Simulation summary

DFT (r2SCAN) gives PbNbO3 (Pm-3m, no. 221) a density of states within about 0.2 eV of the Fermi level of 0.396 states/eV per atom, a shear modulus (Hill average) of 35.20 GPa, a Young's modulus (Hill average) of 99.59 GPa, an elastic constant C11 of 336.5 GPa, an elastic constant C12 of 124.2 GPa and an elastic constant C44 of 13.05 GPa.
PBEsol+D3(BJ) gives Cu2HgSnS2Te2 (Fmm2, no. 42) a density of states within about 0.2 eV of the Fermi level of 0.097 states/eV per atom.
hybrid DFT (HSE06) gives Pd6Sn2Si (P-62m, no. 189) a density of states within about 0.2 eV of the Fermi level of 0.189 states/eV per atom.
r2SCAN+D3(BJ)-ATM predicts that MoVC2 (10-10) (P-3m1, no. 164) (slab thickness = 9.9 Å) has a density of states within about 0.2 eV of the Fermi level of 0.606 states/eV per atom.
DFT (r2SCAN) predicts that LaYPd2Ga2 (P-3m1, no. 164) has a density of states within about 0.2 eV of the Fermi level of 0.771 states/eV per atom, a Drude plasma energy (mean over directions) of 4.259 eV, a Drude plasma energy (in the basal plane) of 4.377 eV, a Drude plasma energy (along c) of 4.013 eV, a resistivity times mean free path, ρλ (mean over directions) of 12.35 10⁻¹⁶ Ω m² and a resistivity times mean free path, ρλ (in the basal plane) of 12.49 10⁻¹⁶ Ω m².
BLYP gives TaWMo2C4 (P3m1, no. 156) a density of states within about 0.2 eV of the Fermi level of 0.341 states/eV per atom.
r2SCAN+SOC gives blue gold (AuIn2) (+1.5% strain along the [111] axis, no transverse cell relaxation) a density of states within about 0.2 eV of the Fermi level of 0.335 states/eV per atom, a mean Fermi velocity of 11.42 10⁵ m/s, an energy relative to the unstrained cell of 1.217 meV/atom and a uniaxial stress, positive in tension of 1.387 GPa.
DFT (PBEsol) gives Sr2FeTaO6 (P4/mmm) (+3% biaxial strain in the (001) plane) a density of states within about 0.2 eV of the Fermi level of 0.299 states/eV per atom, a spin polarisation near the Fermi level of -40.05 %, a largest spin moment on one atom of 3.061 μB, an energy relative to the unstrained cell of 22.69 meV/atom and a mean in-plane stress, positive in tension of 9.600 GPa.
DFT (r2SCAN) gives PrNiB2 (Amm2, no. 38) (fixed PrNiC2 cell) (remark: doubtful: the run may have ended in a false, metastable or unconverged electronic or spin state) a density of states within about 0.2 eV of the Fermi level of 1.886 states/eV per atom, a mean Fermi velocity of 0.932 10⁵ m/s and a spin polarisation near the Fermi level of 74.23 %.
In the lab, FeB (Pnma) shows an ordered moment of 1.1 μB (for Fe, 4 K, magnetisation). r2SCAN+rVV10 predicts that beta-FeB (Pnma, no. 62) has a density of states within about 0.2 eV of the Fermi level of 0.528 states/eV per atom, a spin polarisation near the Fermi level of -44.07 % and a largest spin moment on one atom of 2.154 μB.
DFT (PBEsol) predicts that Ti4MoGeSi2 (Imm2) (+2.4% biaxial strain in the (001) plane, other dimensions held) has a density of states within about 0.2 eV of the Fermi level of 0.648 states/eV per atom, an energy relative to the unstrained cell of 16.18 meV/atom and a mean in-plane stress, positive in tension of 6.939 GPa.
r2SCAN+SOC gives the (110) surface of Y3Au2Ga (P4/mmm) (5.0 Å film) a density of states within about 0.2 eV of the Fermi level of 1.179 states/eV per atom.
r2SCAN+rVV10 gives YFeIrSi2 (I-4m2, no. 119) (biaxially strained by +2% in the (001) plane) a density of states within about 0.2 eV of the Fermi level of 0.380 states/eV per atom, an energy relative to the unstrained cell of 13.11 meV/atom and a mean in-plane stress, positive in tension of 6.682 GPa.
DFT (r2SCAN) gives TiV2Si6 (C222) (on the lattice of TiNb2Si6) a density of states within about 0.2 eV of the Fermi level of 0.346 states/eV per atom.
DFT (r2SCAN) predicts that the (11-20) surface of Hf4SnC2Se (P-6m2) (8.4 Å film) has a density of states within about 0.2 eV of the Fermi level of 0.412 states/eV per atom.
DFT (PBEsol) predicts that AlGa3AsSb3 (P3m1, no. 156) (biaxially strained by +2% in the (0001) plane) has a density of states within about 0.2 eV of the Fermi level of 0.047 states/eV per atom, an energy relative to the unstrained cell of 7.739 meV/atom and a mean in-plane stress, positive in tension of 2.292 GPa.
hybrid DFT (HSE06) gives FeRu5Si4 (P4/mmm, no. 123) (remark: not the ground state; doubtful) a density of states within about 0.2 eV of the Fermi level of 0.166 states/eV per atom.
DFT (LDA) predicts that La2V2C3 (C2/m, no. 12) has a density of states within about 0.2 eV of the Fermi level of 0.669 states/eV per atom.
DFT (r2SCAN) predicts that Ru2B3 (P6_3/mmc, no. 194) (strained +2.25% in shear between [11-20] and [0001]) has a density of states within about 0.2 eV of the Fermi level of 0.191 states/eV per atom, an energy relative to the unstrained cell of 3.015 meV/atom and a shear stress of 4.572 GPa.
DFT (r2SCAN) predicts that Ca2YS3 (P-3m1, no. 164) has a density of states within about 0.2 eV of the Fermi level of 0.220 states/eV per atom, a shear modulus (Hill average) of 49.69 GPa, a Young's modulus (Hill average) of 121.4 GPa, an elastic constant C11 of 135.9 GPa, an elastic constant C12 of 35.45 GPa and an elastic constant C13 of 46.39 GPa.
r2SCAN+rVV10 gives CaNbP (P4/nmm, no. 129) a density of states within about 0.2 eV of the Fermi level of 0.727 states/eV per atom.
revTPSS predicts that Hf2V3Cu (R-3m, no. 166) (fixed Hf2V3Pt cell) has a density of states within about 0.2 eV of the Fermi level of 1.140 states/eV per atom.
DFT (r2SCAN) predicts that Sr2RhFeSi2 (P-4m2, no. 115) has a density of states within about 0.2 eV of the Fermi level of 0.711 states/eV per atom.
When unstrained TiSi2 (Fddd) is measured, the plasma energy is 4.2 eV (optical). DFT (r2SCAN) gives C54 TiSi2 (Fddd, no. 70) (biaxially strained by +2% in the (010) plane) a density of states within about 0.2 eV of the Fermi level of 0.360 states/eV per atom, a Drude plasma energy (mean over directions) of 5.192 eV, a resistivity times mean free path, ρλ (mean over directions) of 12.40 10⁻¹⁶ Ω m², an energy relative to the unstrained cell of 15.67 meV/atom and a mean in-plane stress, positive in tension of 8.436 GPa.